Simulation summary

r2SCAN run on Cs2NaVClF5 [I4mm, #107], alternating spin-up and spin-down (101) planes finished: net magnetic moment μ = 0.00 Bohr magnetons per atom
PBEsol run on Cs2AgInCl6 double perovskite [Fm-3m, #225] finished: atomic volume = 28.0 Å3/atom [expt.: volume = 28.68 Å³/atom (213 K, diffraction)]
r2SCAN run on TiTaSb [I4/mmm, #139] finished: bare plasma frequency ωpl = 2.68 eV, √⟨v_F²⟩ = 3.17 ×10⁵ m/s, ρλ = 23.9 ×10⁻¹⁶ Ω m², plasma frequency along the direction where it is lowest = 1.57 eV, max. plasma freq. = 3.09 eV, figure of merit ρλ along the optimal transport axis = 18.7 ×10⁻¹⁶ Ω m²
v2-sregTM run on V2MoO8 [Cmm2, #35] finished: conduction-band effective mass = 1.01 m₀
OFR2 run on Ta2Si3C5 [P3m1, #156] finished: theoretical Eg = 0.00 eV
r2SCAN run on Sc3Pd5Ag [P6_3/mcm, #193] finished: Sc 3d projected DOS at the Fermi level (states/eV per Sc atom) = 0.65, Pd 4d projected DOS at the Fermi level (states/eV per Pd atom) = 0.15, Ag 4d projected DOS at the Fermi level (states/eV per Ag atom) = 0.080
r2SCAN run on MgCu2-type BaPt2 finished: phonon energy at 50% accumulation of the 77 K electrical resistivity = 9.7 meV
LDA run on Ta2NbS6 [Cm, #8] finished: atomic volume = 18.3 Å3/atom
EAM (force field) run on Cu3Mo13 [Amm2, #38] (remark: without LO-TO splitting) finished: ω_max(Γ) = 292 cm^-1
r2SCAN run on CsPt(SO4)2 [P-1, #2], temp. 300 K finished: frequency ω at which the normalized cumulative κL reaches 50% = 45 cm^-1
r2SCAN run on La2Ni2SbAs (10-11) surface [P-6m2, #187], terminated by La over Ni and, on the other side, terminated by Ni over Sb finished: γ_avg = 1.19 J/m^2, average of the principal surface stresses (mean of both faces, tension positive) = 0.8 N/m
r2SCAN run on NiGaIO6 [P-31c, #163] finished: atomic volume = 10.6 Å3/atom
r2SCAN run on La6FeIn2 [P-62m, #189] finished: mean net atomic charge of La from Bader analysis = 0.87 e, mean net atomic charge of Fe from Bader analysis = -1.63 e, mean net atomic charge of In from Bader analysis = -1.80 e
r²SCAN, against HSE06's band edges run on Bi2MoO6 [Pca21], Co on Bi's site finished: position of the defect's donor level below E_CBM = 2.24 eV, energy of the defect's acceptor level (E_VBM = 0) = 1.55 eV, distance of the deepest charge transition level from the closer band edge = 1.55 eV
r2SCAN run on Fe6B2P [Immm, #71] finished: mean net atomic charge of Fe from Bader analysis = 0.37 e, mean net atomic charge of B from Bader analysis = -0.68 e, mean net atomic charge of P from Bader analysis = -0.89 e
r2SCAN run on TaN [P-6m2], along: 0 0 1 finished: ideal strength under tension parallel to c = 105.0 GPa, elongation at peak tensile stress = 21 %
r2SCAN run on γ′-TaCo3 finished: net magnetic moment μ = 0.46 Bohr magnetons per atom
HSE06 run on Pb2TeI2 [R-3m, #166] finished: smallest vertical energy difference, up to 5 eV, between the electron band and the next band near the conduction band edge in HSE06 = 1.22 eV, HSE06 mean effective mass m* of the heavier charge carrier = 0.34 m₀
HSE06 run on C11H15NO2 [P21] finished: theoretical Eg = 4.21 eV
r2SCAN run on ZrNi5Zn7 [Imm2] finished: abs. cross section per particle volume (small sphere in water, 400–700 nm) = 17 μm²/μm³, abs. cross section per particle volume (small sphere in water, 700–1350 nm) = 4.2 μm²/μm³
r2SCAN run on LaCuIn4 [Cmcm, #63] finished: bare plasma frequency ωpl = 4.06 eV, √⟨v_F²⟩ = 6.48 ×10⁵ m/s, ρλ = 21.2 ×10⁻¹⁶ Ω m², plasma frequency along the direction where it is lowest = 3.59 eV, max. plasma freq. = 4.45 eV, figure of merit ρλ along the optimal transport axis = 18.3 ×10⁻¹⁶ Ω m²
r²SCAN + SOC run on CdAlSbS [R3m, #160] (remark: The undoped crystal's own electrons and holes change the coefficient by 10 μV/K or more up to 10¹⁸ per cm³ at 600 K and up to 10¹⁹ at 900 K, and the second set's often at heavier doping and lower temperature too. Those values hang on the gap, and on giving electrons and holes the same relaxation time. r2SCAN usually makes a gap too narrow. HSE06 gives these bands a gap of 0.83 eV) finished: intrinsic electrical conductivity in the a direction divided by the relaxation time at 300 K = 7.2e-05 ×10¹⁸ per Ω m s, intrinsic electrical conductivity in the a direction divided by the relaxation time at 600 K = 0.023 ×10¹⁸ per Ω m s, intrinsic electrical conductivity in the a direction divided by the relaxation time at 900 K = 0.20 ×10¹⁸ per Ω m s, undoped electrical conductivity over relaxation time along the c axis at 300 K = 5.4e-05 ×10¹⁸ per Ω m s, undoped electrical conductivity over relaxation time along the c axis at 600 K = 0.018 ×10¹⁸ per Ω m s, undoped electrical conductivity over relaxation time along the c axis at 900 K = 0.17 ×10¹⁸ per Ω m s
DD-RSH-CAM run on Ca2HfZrO6 [P2_1/c, #14], Nb-for-Zr substitution finished: (+/0) charge transition level above the VBM = 4.95 eV, (+/0) charge transition level below the CBM = 2.30 eV, (0/-) charge transition level above the VBM = 5.59 eV, (0/-) charge transition level below the CBM = 1.66 eV, (-/2-) charge transition level above the VBM = 6.52 eV, (-/2-) charge transition level below the CBM = 0.73 eV
PBEsol run on CaC4O4 [I41/amd] finished: lowest optical-branch frequency at the BZ center (negative for an imaginary mode) = 47.62 cm^-1, average high-frequency dielectric constant = 2.980, long-wavelength index of refraction (isotropic average) = 1.726, ne − no = 0.398